Calculated properties

According to r2SCAN, Bi₂DyIO₄ (space group P4/mmm) has an atomic volume of 18.5 Å^3/atom. In the lab, Bi2DyIO4 (P4/mmm) shows a volume of 18.23 Å³/atom (diffraction).

At the PBE level, MgNi11H6 (space group P-3m1) shows a density of 7.61 g/cm^3, an energy above the lowest-energy combination of other phases of 13 meV/atom, a cohesive energy Ec of 3.80 eV/atom and a DOS at EF of 0.84 per eV per atom.

At the PBEsol level, CaMgO₂ (space group P4/mmm) shows an atomic volume of 11.7 Å^3/atom.

According to r2SCAN+rVV10, Li₂SiTe₄Tl₂ (space group Ibam) has an atomic volume of 30.4 Å^3/atom.

According to r2SCAN+rVV10, Sb₂Se₂Te (space group P3̄m1) has a lowest zone-centre optical mode frequency of 55 cm-1, a max. Gamma-point phonon frequency (incl. LO/TO splitting) of 197 cm-1 and an average frequency ω_avg of the polar lattice vibrations of 56 cm-1.

According to PBE, YRuB3 (space group Cmcm) (no spin) has a density of 6.52 g/cm^3, a cohesive energy Ec of 6.35 eV/atom and a DOS at EF of 0.42 per eV per atom.

At the r2SCAN+D3 level, BeH₄N₂ (space group Ibam) shows a net magnetic moment μ of 0.00 μB per atom.

According to r2SCAN, tetragonal BiCoO3 (space group P4mm) has a maximum magnetic moment on an individual atom of 2.62 μB, a magnetization of 0.00 T and an energy advantage of parallel spin alignment over the best alternative arrangement of -188 meV per magnetic atom. When it is measured, the ordered moment is 3.24 μB (tetragonal, for Co).